Experimental results

By experiment, one obtains for TiMnO3 (R-3, hexagonal axes, Z = 6, diffraction) a cell volume V of 326.7 Å³.
By experiment, one obtains for C9H8N2O (P-1, Z = 2, 293 K, diffraction) a cell volume V of 392.8 Å³.
By experiment, one obtains for LaCuSe2 (P21/c, Z = 4, diffraction) a cell volume V of 369 Å³.
By experiment, one obtains for H15RhN5Cl3 (Pnma, 96 atoms per cell, diffraction) a cell volume V of 942 Å³.
Measurements on InSb (zincblende, F-43m, 8 atoms per cell) yield a cell volume V of 271.6 Å³.
By experiment, one obtains for BiOBr (tetragonal, P4/nmm, 6 atoms per cell) a cell volume V of 123.8 Å³.
Measurements on Ba2YOsO6 (Fm-3m, Z = 4, 295 K, synchrotron powder X-ray diffraction) yield a cell volume V of 582.5 Å³.
Measurements on BaHgO2 (P6322, 24 atoms per cell, diffraction) yield a cell volume V of 494.1 Å³.
Measurements on PrFeO3 (orthorhombic perovskite, Pnma, Z = 4, 300 K, Pnma setting, neutron powder diffraction) yield a cell volume V of 237.8 Å³.
Measurements on SnH10C3NCl3 (Cmc21, Z = 4, 286 K, diffraction) yield a cell volume V of 981.2 Å³.
By experiment, one obtains for CaCd (bcc, Pm-3m, 2 atoms per cell) a cell volume V of 56.18 Å³.
Measurements on Sb2O3 (Fd-3m, Z = 16, diffraction) yield a cell volume V of 1374 Å³.
Measurements on WC (WC type, P-6m2, Z = 1) yield a cell volume V of 20.76 Å³.
By experiment, one obtains for MnH2SO5 (C2/c, Z = 4, diffraction) a cell volume V of 381.1 Å³.
Measurements on InSbS3 (Pnma, 20 atoms per cell, cell quoted from ICSD 300207) yield a cell volume V of 473.7 Å³.
Measurements on Bi4Te3 (R-3m, hexagonal axes, 21 atoms per cell, diffraction) yield a cell volume V of 718.7 Å³.
By experiment, one obtains for MgTiO3 (geikielite, ilmenite type, R-3, hexagonal axes, Z = 6, 299 K, X-ray diffraction) a cell volume V of 307.4 Å³.
By experiment, one obtains for TbH9C4N2O8 (Pca21, Z = 4, 290 K, diffraction) a cell volume V of 925.4 Å³.
By experiment, one obtains for NaF (rocksalt, Fm-3m, 8 atoms per cell) a cell volume V of 98.83 Å³.
By experiment, one obtains for Mg12Nd (β bct, I4/mmm, Z = 2, precipitate in Mg alloy) a cell volume V of 629.1 Å³.
Measurements on B6P (boron carbide type, R-3m, hexagonal axes, 42 atoms per cell, 300 K, X-ray diffraction) yield a cell volume V of 367.5 Å³.
Measurements on BaCeC2O6F (P-3c1, 66 atoms per cell, diffraction) yield a cell volume V of 826.3 Å³.
By experiment, one obtains for CsNO3 (P31, 45 atoms per cell, diffraction) a cell volume V of 796.7 Å³.
By experiment, one obtains for Mg (hcp, P63/mmc, 2 atoms per cell, 298 K) a cell volume V of 46.49 Å³.
Measurements on NaV2O5 (Fmm2, 256 atoms per cell, diffraction) yield a cell volume V of 3104 Å³.
Measurements on TmAlO3 (P63/mmc, 10 atoms per cell) yield a cell volume V of 120.6 Å³.
By experiment, one obtains for BH5C5BrNF4 (C2/c, 68 atoms per cell, 273 K, diffraction) a cell volume V of 845.7 Å³.
Measurements on UZn4P2H6O15 (Pbcn, 112 atoms per cell, 293 K, diffraction) yield a cell volume V of 1149 Å³.
By experiment, one obtains for CoS2 (pyrite, Pa-3, Z = 4, powder XRD) a cell volume V of 169.6 Å³.
By experiment, one obtains for ScNi6Ge6 (P6/mmm, 52 atoms per cell, diffraction) a cell volume V of 697.4 Å³.
Measurements on Cu2FeGeSe4 (stannite, I-42m, Z = 2, 300 K) yield a cell volume V of 346 Å³.
Measurements on ZnO (wurtzite, P63mc, 4 atoms per cell, 300 K) yield a cell volume V of 47.61 Å³.